DFT results

monoclinic K(O2)F2 [#12] | DFT-HSE06 | sizes of the largest moments within atomic spheres (O) 0.31 μB
tetragonal Cs4IO5 [#79] | DFT-HSE06 | sizes of the largest moments within atomic spheres (O) 0.17 μB
triclinic Cr(PO4)(OH) [#2] | DFT-HSE06 | sizes of the largest moments within atomic spheres (Cr) 1.74 μB
monoclinic Y3Fe4CmO12 [#6] | DFT-HSE06 | sizes of the largest moments within atomic spheres (Cm) 6.38 μB | sizes of the largest moments within atomic spheres (Fe) 3.98 μB
CaMn2O4 [P-1] | DFT-HSE06 | sizes of the largest moments within atomic spheres (Mn) 3.27 μB; vs experimental value: CaMn2O4 (orthorhombic, Pbcm): ordered moment = 3.6 μB (for Mn, 4.2 K)
monoclinic Na2TlRuCl8 [#10] | DFT-HSE06 | sizes of the largest moments within atomic spheres (Ru) 0.75 μB
monoclinic Li3CoFeO5 [#12] | DFT-HSE06 | sizes of the largest moments within atomic spheres (Fe) 3.33 μB | sizes of the largest moments within atomic spheres (O) 0.20 μB
Li2FeTeO6 [P1] | DFT-HSE06 | sizes of the largest moments within atomic spheres (Fe) 3.40 μB | sizes of the largest moments within atomic spheres (O) 0.13 μB
orthorhombic BaNiN [#62] | DFT-HSE06 | sizes of the largest moments within atomic spheres (Ni) 0.77 μB | sizes of the largest moments within atomic spheres (N) 0.18 μB
tetragonal Cs4CoO4 [#121] | DFT-HSE06 | sizes of the largest moments within atomic spheres (Co) 3.04 μB | sizes of the largest moments within atomic spheres (O) 0.39 μB
monoclinic Ag2InF6 [#14] | DFT-HSE06 | sizes of the largest moments within atomic spheres (Ag) 0.34 μB
Ba7Ag(BO3)6 [P-1] | DFT-HSE06 | sizes of the largest moments within atomic spheres (O) 0.19 μB
monoclinic SrCoSeO6 [#5] | DFT-HSE06 | sizes of the largest moments within atomic spheres (Co) 0.90 μB
MnFeGaO4 [Imma] | DFT-HSE06 | sizes of the largest moments within atomic spheres (Fe) 4.04 μB | sizes of the largest moments within atomic spheres (Mn) 4.01 μB | sizes of the largest moments within atomic spheres (O) 0.15 μB
K3VSi2O7 [Cmcm] | DFT-HSE06 | sizes of the largest moments within atomic spheres (V) 1.57 μB
tetragonal Ag2CuAlS4 [#82] | DFT-HSE06 | sizes of the largest moments within atomic spheres (Cu) 0.36 μB | sizes of the largest moments within atomic spheres (S) 0.21 μB | sizes of the largest moments within atomic spheres (Ag) 0.15 μB
CuFeBr2Cl2 [C2] | DFT-HSE06 | sizes of the largest moments within atomic spheres (Fe) 3.88 μB | sizes of the largest moments within atomic spheres (Br) 0.14 μB | sizes of the largest moments within atomic spheres (Cl) 0.13 μB
monoclinic TaWO5 [#15] | DFT-HSE06 | sizes of the largest moments within atomic spheres (W) 0.40 μB
cubic CsFeO2 | DFT-HSE06 | sizes of the largest moments within atomic spheres (Fe) 3.69 μB; vs experimental value: CsFeO2 (Pbca): ordered moment = 3.9 μB (for Fe, neutron powder diffraction)
monoclinic Ba2CuBr6 [#14] | DFT-HSE06 | sizes of the largest moments within atomic spheres (Cu) 0.58 μB
tetragonal Sr3FeO4F [#140] | DFT-HSE06 | sizes of the largest moments within atomic spheres (Fe) 3.74 μB | sizes of the largest moments within atomic spheres (O) 0.18 μB
rhombohedral CsCeIn2Cl6 [#146] | DFT-HSE06 | sizes of the largest moments within atomic spheres (Ce) 0.98 μB
AgBi2PdO6 [R3] | DFT-HSE06 | sizes of the largest moments within atomic spheres (O) 0.17 μB
HgMnTc2O8 [P-3m1] | DFT-HSE06 | sizes of the largest moments within atomic spheres (Mn) 4.17 μB